Task: estimate the Meep, on r²SCAN+rVV10 result for AsTeS3 (P2_1/m).
Answer: wire-grid extinction ratio at 193 nm 20.1 dB and wire-grid transmittance at 193 nm 27 %

Task: estimate the DFT (r2SCAN) result for BaZn2GaP (I4mm).
Answer: states at the Fermi level 0.16 per eV per atom

Task: estimate the DFT (r2SCAN) result for RhPt5 (P4/mmm).
Answer: plasma frequency 6.40 eV, rms Fermi velocity 3.98 ×10⁵ m/s, resistivity times mean free path 5.54 ×10⁻¹⁶ Ω m², lowest plasma frequency 5.49 eV, highest plasma frequency 6.81 eV and resistivity times mean free path along best axis 4.80 ×10⁻¹⁶ Ω m²

Q: What does DFT (r2SCAN) give for Y4ZrSi (C2/m)?
A: The largest atomic moment is 0.43 μB, the magnetisation is 0.01 T, the size of the spin polarisation at Fermi level is 13 % and the lead of parallel spins over the best other order is -17 meV per magnetic atom.

Q: What does DFT (r2SCAN) give for CeCoCd (Cmcm)?
A: The colour CIELAB (L*) is 82, the colour CIELAB (a*) is 1, the colour CIELAB (b*) is 0.00 and the colour CIELAB (C*) is 1.

Q: What does PET-OMAD-S (machine-learned potential) give for In3B2SbAs4 (Imm2) (-3.6% uniaxial strain along [100])?
A: The energy relative to the unstrained cell is 6.699 meV/atom and the uniaxial stress, positive in tension is -2.512 GPa.

Task: estimate the r²SCAN+U result for MnPdO4 (P2_1/c).
Answer: elastic constant (C11) 378 GPa, elastic constant (C12) 175 GPa, elastic constant (C13) 139 GPa, elastic constant (C22) 279 GPa, elastic constant (C23) 143 GPa and elastic constant (C33) 417 GPa

Q: What does HISS give for Fe3AlSi2 (P4/mmm)?
A: The volume is 10.1 Å³ per atom.

Task: estimate the DFT (r2SCAN) result for CoSi/ZnS(110).
Answer: interface energy 2.12 J/m²

Task: estimate the DFT (r2SCAN) result for Sc6Mg2CS (Fm-3m).
Answer: interband ε2 (0.5 eV) 33, interband ε2 (0.75 eV) 24, interband ε2 (1 eV) 18, interband ε2 (1.25 eV) 16, interband ε2 (1.5 eV) 13 and interband ε2 (2 eV) 20

Q: What does hybrid DFT (HSE06) give for the (100) surface of Ca2SnTe3 (Immm) (d_slab = 8.9 Å)?
A: The calculated smallest direct gap is 1.289 eV.

Q: What does DFT (r2SCAN) give for Ca3Pt6SiB2 (R-3m)?
A: The states at Fermi level with spin-orbit coupling is 0.32 per eV per atom and the cohesive energy with spin-orbit coupling is 5.39 eV/atom.

Q: What does r²SCAN + spin-orbit coupling give for mobile holes (h⁺) in Y4Al4O11 (P1)?
A: The Seebeck coefficient at 900 K (doping 1e+18 per cm³) is 675 μV/K, the Seebeck coefficient at 900 K (doping 1e+19 per cm³) is 477 μV/K, the Seebeck coefficient at 900 K (doping 1e+20 per cm³) is 279 μV/K and the Seebeck coefficient at 900 K (doping 1e+21 per cm³) is 92 μV/K.

Task: estimate the r²SCAN+rVV10 with HSE06 band edges result for the Fm-3m BaF2(110)/Fm-3m SnTe(110) heterointerface, coincidence cell 2.
Answer: valence offset (film less substrate) -5.27 eV and conduction offset (film less substrate) 3.31 eV

Task: estimate the r²SCAN+U result for ZnNi2IrO6 (R3) (at 600 K).
Answer: median free path (heat carriers) 21 nm, median speed (heat carriers) 3.0 km/s and median lifetime (heat carriers) 6.1 ps

Task: estimate the hybrid DFT (HSE06) result for CaEu2YbAs2O (Immm).
Answer: calculated least direct gap 0.19 eV

Task: estimate the r²SCAN+rVV10 result for SrLa2Te4 (I-42d) (600 K).
Answer: frequency below which heat is carried (50%) 40 cm-1 and frequency below which heat is carried (90%) 107 cm-1

Task: estimate the HSEsol result for thallium gallium telluride (Ama2).
Answer: calculated smallest direct gap 1.310 eV and hole mass (harmonic mean over directions) 0.764 m_e
Experiment gives TlGaTe2 (I4/mcm) a hole mass of 0.73 m_e (Hall effect analysis).

Q: What does DFT (r2SCAN) give for CsCoOsP2 (I-4m2)?
A: The plasma frequency is 2.51 eV, the rms Fermi velocity is 4.12 ×10⁵ m/s, the resistivity times mean free path is 33.6 ×10⁻¹⁶ Ω m², the lowest plasma frequency is 0.72 eV, the highest plasma frequency is 3.03 eV and the resistivity times mean free path along best axis is 23.3 ×10⁻¹⁶ Ω m².

Task: estimate the r²SCAN + spin-orbit coupling result for electron carriers in SrCaMgP2 (Cmc2_1).
Answer: highest power factor over relaxation time (300 K) 4.0 ×10¹⁰ W/(m K² s), highest power factor over relaxation time (600 K) 12 ×10¹⁰ W/(m K² s) and highest power factor over relaxation time (900 K) 24 ×10¹⁰ W/(m K² s)

Q: What does r²SCAN+rVV10 give for R-3c LaCuO3(11-20) on F-43m ZnS(110) (remark: this method failed a lab check: work of separation)?
A: The work of separation is 1.31 J/m².

Task: estimate the SOGGA result for TaVNi6 (Pmm2).
Answer: density of states within about 0.2 eV of the Fermi level 0.759 states/eV per atom

Q: What does DFT (r2SCAN) give for Y3AgAl3Si2 (P-62m)?
A: The interband ε2 (0.5 eV) is 40, the interband ε2 (0.75 eV) is 22, the interband ε2 (1 eV) is 27, the interband ε2 (1.25 eV) is 37, the interband ε2 (1.5 eV) is 31 and the interband ε2 (2 eV) is 22.

Task: estimate the DFT (r2SCAN) result for CdZn5Se4Te2 (P31m).
Answer: elastic constant C44 21.09 GPa, Poisson's ratio (Hill average) 0.306, longitudinal speed of sound in a polycrystal 4.071 km/s, transverse speed of sound in a polycrystal 2.150 km/s and elastic Debye temperature 243.4 K

Q: What does r²SCAN+D3(BJ)-ATM give for MgZn5S4Se2 (P3m1)?
A: The mean electronic relative permittivity is 5.381, the long-wavelength refractive index (mean over directions) is 2.320 and the birefringence (extraordinary less ordinary index) is -0.004.

Q: What does r²SCAN+rVV10 give for Cs3Ba2PaTe6 (C2/m)?
A: The field gradient Vzz (Ba) is 3.59 ×10²¹ V/m², the field gradient's asymmetry (Ba) is 0.27, the quadrupole coupling size (Ba) is 20.5 MHz, the highest NQR line (Ba) is 10.4 MHz, the field gradient Vzz (Pa) is 0.96 ×10²¹ V/m² and the field gradient's asymmetry (Pa) is 0.50.

Task: estimate the r²SCAN+U, scaled to measurement result for CaMgS2 (R-3m).
Answer: energy of Mn²⁺'s emission from r2SCAN+U 1.96 eV

Q: What does DFT (r2SCAN) give for NaNiH3 (Pm-3m)?
A: The elastic constant (C11) is 166 GPa, the elastic constant (C12) is 34.7 GPa and the elastic constant (C44) is 66.3 GPa.

Q: What does HSE06 + spin-orbit coupling give for ordered Sc2Se0.5S2.5 (C2/m)?
A: The undoped Seebeck coefficient (best conducting, 600 K) is -480 μV/K, the undoped Seebeck coefficient (best conducting, 900 K) is -379 μV/K, the undoped Seebeck coefficient (second, 600 K) is -564 μV/K, the undoped Seebeck coefficient (second, 900 K) is -392 μV/K, the undoped Seebeck coefficient (third, 600 K) is 932 μV/K and the undoped Seebeck coefficient (third, 900 K) is 721 μV/K.

Task: estimate the the RPA on formation and cohesion (on r²SCAN's orbitals) result for Zr2ZnC (Cmcm) (remark: from hcp Zr).
Answer: formation energy by the RPA -0.68 eV per atom

Q: What does DFT (r2SCAN) give for Hf3Ru3Ge2Si (P-62m) (remark: metallic, and in good metals electrons carry most of the heat)?
A: The bulk over shear modulus is 1.89, the longitudinal sound speed is 5.46 km/s, the transverse sound speed is 3.04 km/s, the mean sound speed is 3.39 km/s, the Debye temperature is 401 K and the minimum lattice thermal conductivity is 1.0 W/(m K).

Q: What does DFT (PBEsol) give for Cd2HgZn2Te5 (R3m) (40% unlike-species pairs, R3m ordering)?
A: The volume is 31.7 Å³ per atom.